Laboratory data

compound	unit-cell volume (measured) [Å³]
HgLa (CsCl type, Pm-3m, 2 atoms per cell, 298 K)	57
MgV2O4 (Fd-3m, 56 atoms per cell, diffraction)	597
W5Si3 (I4/mcm, 32 atoms per cell)	458
Ba6Mg23 (Th6Mn23 type, Fm-3m, Z = 4)	3520